Computed values

PBEsol+D3(BJ) gives In2Al3GaN6 (space group Cm) a mean atomic volume of 12 Å³ per atom. PBEsol gives GaAl2P2As (space group P3m1) an electron effective mass of 0.33 m_e. LDA gives Nb2VN3 (space group P-6m2) a density of states N(E) averaged over approximately EF ± 0.2 eV of 0.153 states/eV per atom. PBEsol, harmonic predicts that orthorhombic SrHfO3 (space group Pnma) (element: Sr) has a lowest Γ-point optical phonon frequency (PBEsol, negative if imaginary) of 84 cm^-1, a highest zone-centre vibrational frequency in PBEsol neglecting LO–TO splitting of 798 cm^-1, a lowest cell-doubling zone-boundary phonon frequency from PBEsol (imaginary frequencies given as negative) of 60 cm^-1, a PBEsol frequency of the most unstable phonon mode (negative, or 0 if no mode is unstable) of 0 cm^-1, a highest phonon frequency calculated with PBEsol of 798 cm^-1 and an average phonon frequency (PBEsol) of 293 cm^-1. PBE gives KNO3 (space group P3_1) a formation enthalpy of -1.0 eV per atom. In the lab, KNO3 (Pnma) shows a formation enthalpy of -495 kJ/mol (298 K). r²SCAN, of the electrons alone, at long wavelengths gives NH4NaI2 (space group P-42m) a birefringence Δn of 0.010 and a refractive index (RI) of 1.843. vdW-DF-cx gives NbS2ICl (space group P-1) a calculated energy band gap of 1.3 eV. PBEsol+DMFT at 600 K with a fixed double counting predicts that Ba3Mn2Ni4As6 (space group I4/mmm) (double counting: fixed, kelvin: 600) has a proportion of states on the magnetic ions at the poorer edge of the DMFT band gap, defined as 0 if the gap is absent or set by a broad band of 0.0 %. HSE06 gives NaAlSe2 (space group I4/mcm) a formation enthalpy of -1.2 eV per atom. r²SCAN+rVV10 predicts that Zn2Al3Sb3Se2 (space group Imm2) has a mass density of 4.62 g/cm^3, an energy above the lowest-energy combination of other phases of 22 meV atom⁻¹ and an E_coh per atom of 3.29 eV per atom. r²SCAN+U predicts that NiMn2PtO6 (space group Cmmm) has a maximum atomic magnetic moment μ_max of 2.89 μB, a magnetization of 0.49 T, a magnitude of the spin polarization at the Fermi level of 82 % and a lowest energy among non-FM spin configurations, referenced to FM of -10 meV per magnetic atom. PBEsol predicts that TaTiMo2 (space group P2/m) has a mass density of 10.97 g/cm^3, a nearest-neighbor distance averaged over all atoms of 2.694 Å, a lattice parameter a of 2.802 Å, a lattice parameter b of 4.363 Å, a c of 5.271 Å and a β angle of the conventional unit cell of 98.96 deg. PBEsol predicts that LaRu4P12 (space group Im-3) (-2.4% biaxial strain in (111), no Poisson relaxation) has a calculated energy band gap of 0.0 eV. Measurements on unstrained LaRu4P12 (Im-3) find a band gap of 0 eV (a metal, no gap). linear response in r²SCAN gives CuBe4 (space group P-3m1) an EPC constant λ of 0.37. PBE predicts that B2 HfRu (space group Pm-3m) has a bulk modulus of 194 GPa. the Bethe-Salpeter equation (on r²SCAN's bands, from G0W0's gap) predicts that KNaLi12S7 (space group P-6) (gap: G0W0) has a calculated optical gap (first bright exciton, based on the G₀W₀ band gap) of 5.35 eV. r²SCAN gives ordered MgGe0.5Si0.5P2 (space group Pc) a mass density of 2.63 g/cm^3, an energy above the lowest-energy combination of other phases of 3 meV atom⁻¹ and an E_coh per atom of 3.65 eV per atom. r²SCAN gives ThNi2Sn2 (space group P4/nmm) a mass density of 9.90 g/cm^3, an energy above the lowest-energy combination of other phases of -3 meV atom⁻¹, an E_coh per atom of 4.85 eV per atom and a N(EF) of 0.45 per eV per atom. PBEsol predicts that the (11-20) surface of ScAlCTe (space group R3m) (t_film = 3.8 Å) has a calculated energy band gap of 1.4 eV. PBEsol predicts that YPS4 (space group I-4) (lattice fixed to that of InPS4) has a nearest-neighbor distance averaged over all atoms of 2.145 Å and a ⟨d⟩ from the Y site to its 4 NNs of 2.639 Å. r²SCAN predicts that ordered K0.5Na0.5CdBi (space group Amm2) has a mass density of 5.80 g/cm^3, an energy above the lowest-energy combination of other phases of 48 meV atom⁻¹, an E_coh per atom of 1.78 eV per atom and a N(EF) of 0.021 per eV per atom. r²SCAN+rVV10 gives LuYS3 (space group Imm2) a conduction-band density of states effective mass of 0.56 m_e, an electron effective mass in the lightest direction of 0.25 m_e, a maximum directional electron effective mass of 1.50 m_e, a splitting between the lowest and next conduction bands at the conduction band minimum of 1.82 eV, a density of states effective mass of holes mdh of 0.64 m_e and a hole effective mass in the lightest direction of 0.33 m_e. HSE06@PBE gives InAl2P2Sb (space group I-4m2) a calculated energy band gap of 1.6 eV. r²SCAN gives ZrCoZnAl4 (space group P4/mmm) a bulk modulus of 121 GPa.